First-principles data

At the r2SCAN level, Co2IrPt2 (space group P41212) shows a density of 17.21 g/cm³, an energy above competing phases of 88 meV/atom, a cohesive energy of 5.61 eV/atom and a states at Fermi level of 0.82 per eV per atom. According to PBEsol, Tl2SiF6 (space group Fm-3m) has an elastic constant C44 of 5.98 GPa, a Poisson's ratio (Hill average) of 0.384, a longitudinal speed of sound in a polycrystal of 2.316 km/s, a transverse speed of sound in a polycrystal of 1.004 km/s and an elastic Debye temperature of 132.7 K. According to HSE06, Ga4Mg3Se9 (space group P-3m1) has a theoretical least direct gap of 1.31 eV. According to r2SCAN+U, La2Ni2O5 (space group C2/c) has a largest altermagnetic splitting of 0.14 eV, a mean altermagnetic splitting of 0.023 eV and a lead of the best altermagnetic order over the best other of 9.9 meV per magnetic atom. At the PBE level, rutile SnO2 (space group P42/mnm) (at 3 GPa) shows a theoretical band gap of 1.11 eV. When SnO2 (P42/mnm) at ambient pressure is measured, the band gap is 3.3 eV (powder, diffuse-reflectance absorption edge). According to PBEsol, Al2GaSb3 (space group P3m1) has a theoretical band gap of 0.48 eV. According to r2SCAN+rVV10, RuCr2Li4O7 (space group P1) has a density of 4.80 g/cm³, an energy above competing phases of 37 meV/atom and a cohesive energy of 5.03 eV/atom. According to PBE, ordered KI0.75Cl0.25 (space group Pm-3m) has a hole mass (harmonic mean over directions) of 1.185 m_e, a shear modulus (Hill average) of 6.19 GPa, a Young's modulus (Hill average) of 15.73 GPa, a highest zone-centre vibration of the computed cell of 114.9 cm⁻¹, a Poisson's ratio (Hill average) of 0.271 and a longitudinal speed of sound in a polycrystal of 2.681 km/s. According to r2SCAN+rVV10, ThC7 (space group C2/m) (no spin) has a volume of 10.7 Å³/atom. According to r2SCAN, OsP4 (space group P21/c) has a formation energy of -0.46 eV/atom. According to r2SCAN, Tl2CO3·H2O (space group P1) has a density of 5.82 g/cm³, an energy above competing phases of 34 meV/atom and a cohesive energy of 4.22 eV/atom. At the PET-OMat-S (machine-learned potential) level, MoNbN (space group P3m1) shows a formation energy of -0.47 eV/atom. At the HSE06 level, Ga4SrAs4 (space group P-3m1) shows a net magnetic moment of 0.00 μB/atom. At the LDA level, the (010) surface of YSc2In2N5 (space group Imm2) (4.6 Å film) shows a surface electron affinity of 3.12 eV. According to PBEsol, a zb-BN layer (thickness d = 3.3 µm, doping N = 7 × 10¹⁵ cm⁻³) has an energy above the binaries of 0.0 meV per atom. According to r2SCAN+U, CoLi2O3 (space group C2/m) has a formation energy of -1.68 eV/atom.